Computed values

Formula  Space group  Case  Functional  Remark  Result  experiment
ordered In0.75Al0.25As  R3m  +2.4% [11-20] uniaxial strain, lateral dimensions fixed  GGA-PBEsol  -  lowest zone-center optical phonon frequency (negative if imaginary) 36.04 cm⁻¹  -
wolframite-type NiWO4  -  spin-parallel state  GGA-PBEsol  -  a-axis length 4.530 Å; cell length b 5.624 Å; lattice constant c 4.893 Å; crystal density 8.166 g/cc; average nearest-neighbor distance 1.878 Å  NiWO4 (P2/c): a = 4.599, b = 5.661, c = 4.907 Å (powder, on the paper's own axes)
MoSn3S6Se2  C2/m  -  PET-OMat-S (machine-learned potential)  -  lowest zone-center optical phonon frequency (negative if imaginary) 38.49 cm⁻¹  -
Mn3Co8Si5  Pm-3m  -  r²SCAN  -  spontaneous magnetization 1.15 T; spin polarization ratio at the Fermi level 100 %  -
cristobalite-type GeO2  P4_12_12  -1.5% biaxial (100) strain at constant perpendicular cell length  MACE-MPA-0 (machine-learned potential)  -  strain energy per atom 1.115 meV atom⁻¹; direction-averaged in-plane stress σip (positive for tension) -0.773 GPa  -
AuInSi2Te6  C2/c  -  r2SCAN+rVV10  -  E above hull 96 meV atom⁻¹; cohesion energy 3.21 eV per atom; crystal density 5.83 g/cc; formation energy E_f calculated with spin–orbit coupling (SOC) -0.084 eV per atom  -
Nb2O2F3  C2/c  (001) surface, ending in F over O, from the bulk band edges  r²SCAN  -  surface EA 3.91 eV  -
KAgSiAs2  Cmme  -  r2SCAN with spin–orbit coupling  -  spin splitting of the valence band 0.00 meV; valence-band spin-splitting strength αv 0.00 eV Å; conduction-band spin splitting 0.00 meV; CB spin-splitting coefficient α 0.00 eV Å  -
BaGdCl5  C2/c  -  r²SCAN  -  formation energy -2.76 eV per atom  -
HgSbAs  R3m  holes  r2SCAN with spin–orbit coupling  The undoped crystal's own electrons and holes change the coefficient by 10 μV/K or more up to 10²¹ per cm³ at 300 K, up to 10²¹ at 600 K and up to 10²¹ at 900 K, and the second set's often at heavier doping and lower temperature too. Those values, of which some even have their sign reversed, hang on the overlap, and on giving electrons and holes the same relaxation time. r2SCAN can close a real gap. HSE06 gives these bands no gap  Seebeck coefficient (1e+18 cm⁻³ doping, 300 K) -19 μV/K; Seebeck coefficient (1e+19 cm⁻³ doping, 300 K) -19 μV/K; Seebeck coefficient (1e+20 cm⁻³ doping, 300 K) -18 μV/K; Seebeck coefficient (1e+21 cm⁻³ doping, 300 K) -1 μV/K  -
Mo2Tc  P-3m1  (20-21) surface  r2SCAN+rVV10  -  surface energy 3.44 J m⁻²  -
Cu(110) [Fm-3m] covered by Ti2O3(01-12) [R-3c], lattice match 2  -  -  r2SCAN+rVV10  -  ideal work of separation (W_sep) 1.58 J m⁻²; shortest nearest-neighbour distance across the interface 2.00 Å; Φ(film) − Φ(substrate) -1.67 eV  -
NaTaS6  Cc  -  r²SCAN  -  electron effective mass along c 2.0 m0; b-axis electron effective mass 7.5 m0; effective electron mass along a* 11 m0  -
CaCuIn3  I4mm  -  r²SCAN  -  unscreened intraband plasma energy 5.96 eV; minimum Drude plasma frequency over polarization directions 5.53 eV; energy of the lowest-lying plasmon 11.43 eV; plasmonic FOM (−Re ε/Im ε) at 633 nm 0.21; solar absorptance of an opaque sample 37 %; light transmittance τv of a 10 nm layer 18 %  -
CaCu2GeSe4  I-42m  (100) facet, 12.2 Å thick layer  LDA  -  theoretical VBM–CBM gap 0.91 eV  -
6-MnP4  P-1  holes  r2SCAN with spin–orbit coupling  The undoped crystal's own electrons and holes change the coefficient by 10 μV/K or more up to 10¹⁸ per cm³ at 600 K and up to 10¹⁹ at 900 K, and the second set's often at heavier doping and lower temperature too. Those values hang on the gap, and on giving electrons and holes the same relaxation time. r2SCAN usually makes a gap too narrow  Seebeck coefficient (1e+19 cm⁻³ doping, 900 K) 306 μV/K; Seebeck coefficient (1e+20 cm⁻³ doping, 900 K) 366 μV/K; Seebeck coefficient (1e+21 cm⁻³ doping, 900 K) 198 μV/K  -
Ga4AlAs3N2  C2  -  GGA-PBEsol  -  polycrystalline longitudinal sound velocity 5.721 km/s; polycrystalline transverse sound velocity 3.243 km/s; Debye temperature from elastic wave velocities 416.8 K  -
YScO3  P6_3cm  electrons  HSE06 with spin–orbit coupling  -  Seebeck coefficient (1e+18 cm⁻³ doping, 900 K) -732 μV/K; Seebeck coefficient (1e+19 cm⁻³ doping, 900 K) -534 μV/K; Seebeck coefficient (1e+20 cm⁻³ doping, 900 K) -335 μV/K; Seebeck coefficient (1e+21 cm⁻³ doping, 900 K) -140 μV/K  -
KNi2TeSe  Cmcm  -  HSE06  -  density of states within about 0.4 eV of the Fermi energy 0.332 states/eV per atom  -
monoclinic CaSi2O5  -  -  HSE06+D3  -  a-axis length 6.293 Å; cell length b 8.334 Å; lattice constant c 6.516 Å; beta 113.22 degrees  a = 6.342 Å (single crystal, single-crystal X-ray diffraction at room pressure, on the paper's own axes)
MnNi3Ga2  P-3m1  spin-parallel state  AM05  -  atomic volume 11.7 Å³ per atom  -
MnRu2Sb  R-3m  -  vdW-DF2  -  net spin moment 0.00 μB per atom  -
spinel MnSc2S4  -  (100) facet  r²SCAN  -  surface energy 0.66 J m⁻²  -
BaNbO2N  P4mm  holes  r2SCAN with spin–orbit coupling  -  Seebeck coefficient (1e+18 cm⁻³ doping, 600 K) 812 μV/K; Seebeck coefficient (1e+19 cm⁻³ doping, 600 K) 613 μV/K; Seebeck coefficient (1e+20 cm⁻³ doping, 600 K) 416 μV/K; Seebeck coefficient (1e+21 cm⁻³ doping, 600 K) 223 μV/K  -